Formula  Space group  Case  Functional  Volume [Å^3/atom]  experimental value
calcium palladium antimonide (CaPdSb)  P6_3/mmc  -  r2SCAN+SOC  24.5  -
lithium magnesium cobalt oxide (Li4MgCo3O8)  C2/m  -  r2SCAN+U  8.2  -
NiAs-type PdSb  -  -  r2SCAN meta-GGA  20.7  volume 20.10 Å³/atom (diffraction)
TeS2  R-3m  -1% biaxial strain in the (0001) plane  vdW-DF3-opt2  24.5  -
Ta2WRu  Fm-3m  -  r2SCAN meta-GGA  16.2  -
intermetallic TiAgZn4  P6/mmm  -  r2SCAN meta-GGA  15.1  -
Cs4Te3SeS2  Pm  -  r2SCAN+rVV10  37.6  -
cesium barium manganese fluoride (CsBa2Mn2F11)  I4/mmm  -  r2SCAN+U  17.3  -
Hf3Pt4  R-3  -  r2SCAN meta-GGA  17.8  -
intermetallic CsKZn2Bi2  P-3m1  -  B1WC  35.3  -
La3Zn4Si2  P-62m  -  r2SCAN+SOC  22.1  -
intermetallic ZrCoRhZn  F-43m  -  r2SCAN meta-GGA  14.7  -
Ca7Sb3O2  I4/mmm  -  DFT (PBEsol)  23.5  -
Cr2S3  P21/m  -  r2SCAN meta-GGA  17.5  -
Pb5Si2C  Cmm2  -  optB88-vdW  29.6  -
SiBr4  I-42m  -  PET-MAD-S 1.6+D3(BJ) (machine-learned potential)  33.7  SiBr4 (P21/c): volume 33.91 Å³/atom (147 K, diffraction)